DFT results

* AgAuSe2 (space group C2/m): DFT (r2SCAN) unscreened plasma energy of the conduction electrons 1.71 eV, minimum unscreened plasma energy over polarizations 0.96 eV, energy of the lowest plasmon mode 8.76 eV, onset of interband transitions 0.72 eV, solar absorptance of an opaque sample 56 %, luminous transmittance of a 10 nm thick film 35 %
* rhombohedral CaAcPS (space group R3m, No. 160): r²SCAN+SOC spin splitting ΔE_VB 0.00 meV, CB spin splitting 3 meV, spin-splitting coefficient α_CB 0.18 eV Å
* monoclinic CsNaCoI4 (space group P21/m, No. 11): r²SCAN+U+rVV10 theoretical direct band gap 2.48 eV, theoretical E_g^SOC 2.30 eV
* tetragonal ScRuAl (space group I4mm, No. 107): DFT (r2SCAN) bulk modulus B_0 136 GPa
* LiNbCl6 (space group R-3), self-trapped hole: r²SCAN+rVV10 (remark: The perfect crystal gains by a distortion that a defect or a carrier set off in another calculation, so it is probably unstable at 0 K, and these numbers are for the undistorted form) stabilisation energy of the self-trapped state 0.72 eV, level position above the VBM 2.06 eV, lattice distortion energy 1.34 eV
* ZnS (space group P3m1), S on Zn's site, site 1b at 1/3 2/3 0.13: r²SCAN with HSE06 band edges 0–0 transition energy for hole capture starting from charge state -1 1.97 eV, Franck–Condon relaxation energy on hole trapping by the -1 charge state 0.87 eV, mean phonon energy ħω for hole capture at q = -1 23 meV, lower-bound Huang-Rhys factor for capture of a hole by the defect with charge -1 37.9, classical NMP hole-capture barrier (initial charge state -1) 0.34 eV, luminescence peak if a centre of charge -1 captures a hole radiatively 1.09 eV
* tetragonal BaNdCuO2(BO3) (space group P4bm, No. 100), calculated at 300 K: DFT (r2SCAN) lattice thermal conductivity (κ_l) along [100] 4.2 W/m·K, LTC along the b-axis 4.2 W/m·K, c-axis lattice thermal conductivity 1.8 W/m·K
* MFM-300(In) (C16H8In2O10): r²SCAN+rVV10 avg. Bader vol. (In) 11.5 Å³, avg. Bader vol. (H) 5.7 Å³, avg. Bader vol. (C) 9.5 Å³, avg. Bader vol. (O) 16.8 Å³
* cubic YMgAl4 (space group F-43m, No. 216): SevenNet-0 (machine-learned potential) formation energy -0.31 eV atom⁻¹
* orthorhombic Fe4O5 (space group Cmcm, No. 63): LAK mean atomic volume 10.1 Å³/atom [lab value: volume 9.94 Å³/atom (diffraction)]
* orthorhombic Pd4Ag3Au4 (space group Immm, No. 71): DFT (r2SCAN) mean atomic volume 16.6 Å³/atom
* Sc2AgAu2Zn3 (space group P-4m2): DFT (r2SCAN) Sc 3d PDOS per atom integrated over occupied states 2.2, centre of gravity of the occupied Sc 3d states with respect to the Fermi energy -2.23 eV, Ag 4d PDOS per atom integrated over occupied states 9.8, centre of gravity of the occupied Ag 4d states with respect to the Fermi energy -5.36 eV, Au 5d PDOS per atom integrated over occupied states 9.6, centre of gravity of the occupied Au 5d states with respect to the Fermi energy -5.13 eV
* triclinic C14H17NO (space group P-1, No. 2): r²SCAN+rVV10 energy above the hull (EAH) 175 meV atom⁻¹, energy of cohesion 4.79 eV atom⁻¹, mass density 1.31 g/cm³
* tetragonal UAuSb2 (space group P4/nmm, No. 129): DFT (r2SCAN) magnetization M 0.66 Bohr magnetons per atom [lab value: saturation moment per atom 0.2 μB (1.9 K, spontaneous magnetization)]
* monoclinic Ti20Ge9Sb3 (space group Pm, No. 6): DFT (r2SCAN) Sb 5s PDOS per atom integrated over occupied states 1.5, centre of gravity of the occupied Sb 5s states with respect to the Fermi energy -10.78 eV, Sb 5p PDOS per atom integrated over occupied states 3.7, centre of gravity of the occupied Sb 5p states with respect to the Fermi energy -4.14 eV
* orthorhombic NaB(OH)4 (space group P212121, No. 19): DFT (r2SCAN) frequency ω of the strongest infrared-active mode 3301 cm⁻¹, absolute infrared intensity of the most intense band 1573 km/mol, total infrared absorption intensity 7487 km/mol, frequency of the highest polar LO mode 3752 cm⁻¹